First-principles data

compound; symmetry; case; method; remark; result; experiment
B4GaMo2Sc; No. 47; -; r2SCAN; -; computed Eg 0.00 eV; -
dolomite C2CaMgO6; No. 148; -; PBE; -; "calculated density 2.77 g/cm3; energy relative to the most stable decomposition products -4 meV per atom; cohesive energy Ec 5.94 eV/atom"; density = 2.872 g/cm³ (dolomite, given as specific gravity)
I11Na7Sn2; No. 12; -; r2SCAN; -; ΔEf -1.18 eV/atom; -
2H-LiNbS2; -; -2.4% uniaxial deformation along [11-20]; PBEsol; -; "a-axis length 3.323 Å; cell length c 12.93 Å; calculated density 4.472 g/cm3; average nearest-neighbor distance 2.478 Å; shortest S–X distance (X in the first shell) 2.464 Å; longest S–X distance (X = first-shell neighbor) 2.538 Å"; unstrained LiNbS2 (P63/mmc): a = 3.331, c = 12.9 Å (diffraction)
YCrSbO6; P312; -; r2SCAN+U; -; volume 12.2 Å³ per atom; -
fcc Li; -; -; PBEsol; -; "density of states within about 0.2 eV of the Fermi energy 0.497 states/eV per atom; mean Fermi speed 7.953 10⁵ m/s; free-carrier plasma energy averaged over all directions 6.637 eV; (ρλ)_avg over directions 9.417 10⁻¹⁶ Ω m²"; Li (Im-3m): plasma energy = 6.4 eV (Drude fit to optical data)
thiogallate-type Al2CdS4; -; -; r2SCAN; -; "calculated density 3.07 g/cm3; energy relative to the most stable decomposition products -42 meV per atom; cohesive energy Ec 4.03 eV/atom"; density = 3.06 g/cm³ (thiogallate)
TmBr3; R-3; -; PBE; 4f moments left out; total magnetic moment per atom 0.00 Bohr magnetons per atom; -
Ra2CaCl6; Immm; -; r2SCAN+rVV10; -; total magnetic moment per atom 0.00 Bohr magnetons per atom; -
NaSbO2; Pca21; -; PBE; -; computed smallest direct gap 3.61 eV; -
O8SnTiZn4; No. 26; -; HSE06; -; "computed smallest direct gap 3.38 eV; bandgap calculated with spin–orbit coupling (SOC) 3.37 eV"; -
AsGa; -; under 4 GPa pressure; PET-OMAD-S (machine-learned potential); -; incompressibility 83 GPa; AsGa (F-43m) at ambient pressure: bulk modulus = 75.5 GPa
LiCaIrH6; P3m1; -; HSE06; -; computed smallest direct gap 4.83 eV; -
Sn displaced from its lattice site in InP; -; -; VASP (LDA); -; "e-beam energy at the onset of atomic displacement 437 keV; EFP 5.34 eV; energy barrier for return 0.668 eV; relaxation volume ΔV per pair -5.38 Å³"; -
Gd3In; No. 221; -; PBE; -; total magnetic moment per atom 5.71 Bohr magnetons per atom; -
ordered Ge1.5Si1.5N4; No. 6; Bi_{Ge} defect (site 3 of 3), sublattice concentration 1/6; WC; doubtful: the moment doesn't fit the electron count, so bands are partly filled on this k-mesh; "computed widest band gap in the vicinity of the Fermi level 0.953 eV; computed energy gap between occupied and unoccupied states 0.000 eV"; -
BaCu2GeS4; No. 121; -; r2SCAN; -; total magnetic moment per atom 0.00 Bohr magnetons per atom; -
TiVB2P; R3m; -; r2SCAN; -; ΔEf -0.84 eV/atom; -
O12Rb3TmU3; No. 166; -; r2SCAN; -; "calculated density 7.12 g/cm3; energy relative to the most stable decomposition products 52 meV per atom"; -
AlGaPSe; No. 160; -; optB86b-vdW; -; computed smallest direct gap 1.34 eV; -
rutile O2Sn; No. 136; (001) biaxial strain, ε = -3%; PBEsol+D3; -; volume 12.0 Å³ per atom; unstrained O2Sn (P42/mnm): volume = 11.91 Å³/atom (diffraction)
InS2Ta; No. 187; -; AM05; -; ΔEf -0.99 eV/atom; -
MnNiO6Tl2; No. 146; -; HSE06; -; Eg (HSE06) 1.80 eV; -
ScTe2Y; No. 164; -; r2SCAN+rVV10; -; total magnetic moment per atom 0.00 Bohr magnetons per atom; -
H4Si; No. 121; -; r2SCAN+D4; -; volume 12.9 Å³ per atom; -
AlAs3In2; No. 156; -; r2SCAN; -; volume 26.5 Å³ per atom; -
AuCs3I2; No. 164; -; r2SCAN; -; volume 55.3 Å³ per atom; -
AgCrNaO4; No. 62; -; r2SCAN+rVV10; -; "calculated density 4.45 g/cm3; energy relative to the most stable decomposition products 1 meV per atom; cohesive energy Ec 4.42 eV/atom"; -
VOF; Pmn21; -; r2SCAN+rVV10; -; "calculated density 4.42 g/cm3; energy relative to the most stable decomposition products -37 meV per atom; cohesive energy Ec 5.90 eV/atom; total DOS at the Fermi energy 0.09 per eV per atom"; VOF (rutile, P42/mnm): density = 4.46 g/cm³ (directly observed density)
PdPt2Rb2Te4; No. 69; -; r2SCAN+rVV10; -; computed Eg 0.54 eV; -
Au2Sc; No. 139; -; r2SCAN; -; electron-phonon resistivity at 300 K 10.1 uOhm cm; -
B2Rh3Y; No. 191; -; r2SCAN+rVV10; -; "calculated density 8.94 g/cm3; energy relative to the most stable decomposition products -4 meV per atom; cohesive energy Ec 6.51 eV/atom; total DOS at the Fermi energy 0.36 per eV per atom"; -